Calculated properties

Task: estimate the r²SCAN result for lanthanum orthotellurate (space group P2₁2₁2₁, #19).
Answer: elastic constant (C11) 193 GPa, elastic constant (C12) 88.7 GPa, elastic constant (C13) 96.4 GPa, elastic constant (C22) 172 GPa, elastic constant (C23) 74.8 GPa and elastic constant (C33) 167 GPa

Q: What does HSE give for pyrite-type platinum diphosphide?
A: The volume is 15.4 Å³/atom.
Experimentally, it has a volume of 15.40 Å³/atom (diffraction).

Q: What does r²SCAN give for Na3La2(BO3)3 (space group Amm2) (remark: signs depend on the cell's orientation)?
A: The Pockels coefficient (r33) is -2.53 pm/V, the Pockels coefficient (r51) is 1.94 pm/V, the Pockels coefficient (r13) is 1.62 pm/V, the Pockels coefficient (r23) is 1.19 pm/V and the Pockels coefficient (r42) is 0.32 pm/V.

Q: What does PBEsol + SOC give for GeHfSe (space group P4/nmm, #129)?
A: The highest phonon energy is 32 meV.

Q: What does HSE give for Na4PoO5 (space group P-1)?
A: The computed band gap is 2.68 eV.

Task: estimate the r²SCAN+rVV10 with HSE06 band edges result for F vacancy in BaBiSe2F (space group P4/nmm) (in the growth that favours it most) (remark: By its imaginary polar vibration the perfect crystal would distort at 0 K, and these numbers are for the undistorted form).
Answer: formation energy with Fermi level in mid gap -0.22 eV

Q: What does r²SCAN+rVV10 give for PdS₂Ti (space group R3m, #160)?
A: The density is 5.34 g/cm³, the energy above competing phases is 60 meV/atom, the cohesive energy is 4.99 eV/atom and the states at Fermi level is 0.15 per eV per atom.

Q: What does r²SCAN give for La₂Ni₈P (space group Amm2, #38)?
A: The nearest neighbours (Ni–P) is 2.21 Å, the nearest neighbours (Ni–Ni) is 2.42 Å and the nearest neighbours (La–Ni) is 2.82 Å.

Q: What does r²SCAN give for NdPS (space group Pnma, #62) (at 600 kelvin)?
A: The lattice thermal conductivity (a) is 3.0 W/(m K), the lattice thermal conductivity (b) is 4.0 W/(m K) and the lattice thermal conductivity (c) is 1.7 W/(m K).

Q: What does r²SCAN give for Y2CoAl4Ge2 (space group I4/mmm)?
A: The field gradient Vzz (Al) is 3.95 ×10²¹ V/m², the field gradient's asymmetry (Al) is 0.88, the quadrupole coupling size (Al) is 14.0 MHz, the highest NQR line (Al) is 3.77 MHz, the field gradient Vzz (Ge) is 1.99 ×10²¹ V/m² and the field gradient's asymmetry (Ge) is 0.00.

Q: What does r²SCAN+rVV10 give for F₈Nb₂O (space group P2/c, #13)?
A: The electrons per atom (filled shells, Nb 4d) is 2.2, the band centre from the valence band top (filled shells, Nb 4d) is -3.22 eV, the electrons per atom (filled shells, O 2p) is 4.7, the band centre from the valence band top (filled shells, O 2p) is -1.08 eV, the electrons per atom (filled shells, F 2p) is 5.4 and the band centre from the valence band top (filled shells, F 2p) is -1.99 eV.

Task: estimate the LDA result for RbMgH2F (space group P4/mmm).
Answer: bulk modulus 52 GPa

Task: estimate the r²SCAN+rVV10 result for magnesium selenide (space group Pmmn, #59).
Answer: volume 27.7 Å³/atom

Q: What does GAM give for CsLiI2 (space group P4/nmm) (-1.5% uniaxial strain along [001])?
A: The lowest optical phonon at the zone centre (negative if imaginary) is 10.74 cm⁻¹, the mean electronic relative permittivity is 3.049, the long-wavelength refractive index (mean over directions) is 1.746 and the birefringence (extraordinary less ordinary index) is -0.028.

Q: What does r²SCAN give for F₆PtRh (space group P1̄, #2) (at 300 kelvin)?
A: The lattice thermal conductivity (a) is 11 W/(m K), the lattice thermal conductivity (b) is 9.3 W/(m K) and the lattice thermal conductivity (c) is 14 W/(m K).

Q: What does vdW-DF-cx give for CaLa₂O₆Rh (space group R3̄, #148)?
A: The net magnetic moment is 0.10 μB/atom.

Q: What does HSE give for GeSi₆Sn (space group I4̄, #82) (superlattice, 3/3 stacking)?
A: The density is 3.410 g/cm³, the mean distance to the nearest neighbour is 2.390 Å, the lattice constant a is 5.600 Å, the lattice constant c is 33.52 Å, the mean distance from Ge to its 4 nearest neighbours is 2.430 Å and the mean distance from Sn to its 4 nearest neighbours is 2.556 Å.

Task: estimate the r²SCAN result for AgAsO₆Pd (space group P3̄1c, #163).
Answer: volume 11.0 Å³/atom

Q: What does HLE17 give for the neutral Mo vacancy (V_{Mo}) in LaMo₂O₈Rb (space group P4/nnc, #126) (24-site supercell)?
A: The computed gap between filled and empty levels is 0.361 eV.

Task: estimate the r²SCAN result for Co₃Ti₇ (space group P6₃mc, #186).
Answer: nearest neighbours (Ti–Co) 2.36 Å

Q: What does r²SCAN+rVV10 give for AsCaLi (space group Pnma, #62)?
A: The lattice thermal conductivity in its best direction at 300 K by the Boltzmann equation in r2SCAN is 6.70 W/(m K).

Task: estimate the PET-OMat-S (machine-learned potential) result for Nb₃V₄ (space group I4/mmm, #139).
Answer: lowest optical phonon at the zone centre (negative if imaginary) -37.48 cm⁻¹

Task: estimate the r²SCAN result for Cu2AuGa (space group Pmmn) (remark: metallic, and in good metals electrons carry most of the heat).
Answer: bulk over shear modulus 3.62, longitudinal sound speed 4.09 km/s, transverse sound speed 1.84 km/s, mean sound speed 2.07 km/s, Debye temperature 257 K and minimum lattice thermal conductivity 0.75 W/(m K)

Task: estimate the r²SCAN+U shifted to the HSE06 gap result for Fe₄O₁₅Sr₅W (space group C2/m, #12).
Answer: refractive index at long wavelengths 3.25, electronic permittivity 10.5, refractive index at 589 nm 1.85, birefringence at long wavelengths 0.780, birefringence at 589 nm 0.363 and onset of direct absorption at 1 per μm 0.74 eV

Q: What does r²SCAN+rVV10 shifted to the HSE06 gap give for Br₂Cl₄SeTl₂ (space group I4/m, #87)?
A: The refractive index at long wavelengths is 2.41, the electronic permittivity is 5.81, the refractive index at 589 nm is 2.62, the birefringence at long wavelengths is 0.157, the birefringence at 589 nm is 0.278 and the Abbe number is 7.3.

Q: What does r²SCAN+rVV10 give for ZnF₂(100)/RbCl(100)?
A: The work of separation is 0.399 J/m², the shortest distance across is 2.43 Å and the interface dipole is 2.55 eV.

Q: What does r²SCAN give for Y2Cu3 (space group Cmcm)?
A: The formation energy is -0.23 eV/atom.

Q: What does r²SCAN give for SrAg2Al2 (space group P4/nmm)?
A: The resistivity times mean free path along worst axis is 23.1 ×10⁻¹⁶ Ω m².

Task: estimate the r²SCAN+U result for H₂KO₆P₂V (space group Cmc2₁, #36) (at 300 kelvin).
Answer: median speed (heat carriers along the best direction) 2.5 km/s

Task: estimate the r²SCAN result for C₅Si₄Zr (space group P3m1, #156) (using the TiSi₄C₅ cell parameters).
Answer: mean distance to the nearest neighbour 1.880 Å and mean distance from the Zr site to its 4 nearest neighbours 2.091 Å

Task: estimate the r²SCAN result for Al₃NiSr (space group Pnma, #62).
Answer: interband ε2 (0.5 eV) 58, interband ε2 (0.75 eV) 50, interband ε2 (1 eV) 35, interband ε2 (1.25 eV) 23, interband ε2 (1.5 eV) 20 and interband ε2 (2 eV) 20

Q: What does GGA-PBEsol give for the (010) surface of Mg2GeSiO6 (space group P21/c) (10.1 Å film)?
A: The surface energy is 1.46 J/m2.